crystal, space group, case, experiment, functional, result
NbTiCAs, P-3m1, "(11-20) surface plane, 8.1 Å film", -, PBEsol, density of states within about 0.2 eV of the Fermi level 0.411 states/eV per atom
In4CuNi, P4/mmm, -, -, TM, density of states within about 0.2 eV of the Fermi level 0.345 states/eV per atom
AuNi4Tb, F-43m, -, -, PBEsol, density of states within about 0.2 eV of the Fermi level 1.594 states/eV per atom; spin polarisation near the Fermi level -57.22 %; largest spin moment on one atom 5.908 μB
NiPt2Ge3, R3m, -, -, optB86b-vdW, density of states within about 0.2 eV of the Fermi level 0.568 states/eV per atom
RuMoTi2, Fm-3m, -, -, WC, density of states within about 0.2 eV of the Fermi level 0.947 states/eV per atom; mean Fermi velocity 4.800 10⁵ m/s; shear modulus (Hill average) 74.14 GPa; Young's modulus (Hill average) 198.9 GPa; elastic constant C11 349.2 GPa; elastic constant C12 138.7 GPa
ordered Hf0.5Zr0.5STe, P3m1, -, -, r2SCAN+rVV10, density of states within about 0.2 eV of the Fermi level 0.119 states/eV per atom
Rh5V, -, "(010)-oriented film, about 11 Å thick, with Pd for the outermost Rh", -, HSE06, density of states within about 0.2 eV of the Fermi level 0.692 states/eV per atom
Hf3Mn2Ag, P4/mmm, at 15 GPa, -, LDA, density of states within about 0.2 eV of the Fermi level 0.724 states/eV per atom
ZnNi2Y2, Immm, +1.5% shear strain between [100] and [010], -, LDA, density of states within about 0.2 eV of the Fermi level 0.662 states/eV per atom; energy relative to the unstrained cell 0.655 meV/atom; shear stress 0.827 GPa
ZnPd3, I4/mmm, -, -, LDA, density of states within about 0.2 eV of the Fermi level 0.840 states/eV per atom; mean Fermi velocity 2.743 10⁵ m/s
1T-VTe2, P-3m1, -3% biaxial strain in the (0001) plane, -, rVV10, "density of states within about 0.2 eV of the Fermi level 0.756 states/eV per atom; mean Fermi velocity 2.328 10⁵ m/s; spin polarisation near the Fermi level 29.17 %; largest spin moment on one atom 1.042 μB; energy relative to the unstrained cell 7.256 meV/atom; mean in-plane stress, positive in tension -1.261 GPa"
TiTaSi4, Cm, -, -, r2SCAN, "density of states within about 0.2 eV of the Fermi level 0.403 states/eV per atom; Drude plasma energy (mean over directions) 4.045 eV; resistivity times mean free path, ρλ (mean over directions) 15.89 10⁻¹⁶ Ω m²"
PbHfS3Te, P3m1, on the lattice of HfSnS3Te, -, optB86b-vdW, density of states within about 0.2 eV of the Fermi level 0.490 states/eV per atom
Cu2RuW, Amm2, -, -, r2SCAN, density of states within about 0.2 eV of the Fermi level 0.645 states/eV per atom
trimanganese silicide, Pm-3n, at 4 GPa, "Mn3Si (Fm-3m) at ambient pressure: ordered moment = 1.72 μB (single crystal, for Mn, single-crystal neutron diffraction)", LDA, density of states within about 0.2 eV of the Fermi level 1.486 states/eV per atom; spin polarisation near the Fermi level 24.84 %; largest spin moment on one atom 0.386 μB
HgFeO, C2/m, -, -, mBEEF, density of states within about 0.2 eV of the Fermi level 0.484 states/eV per atom; spin polarisation near the Fermi level -33.02 %; largest spin moment on one atom 3.093 μB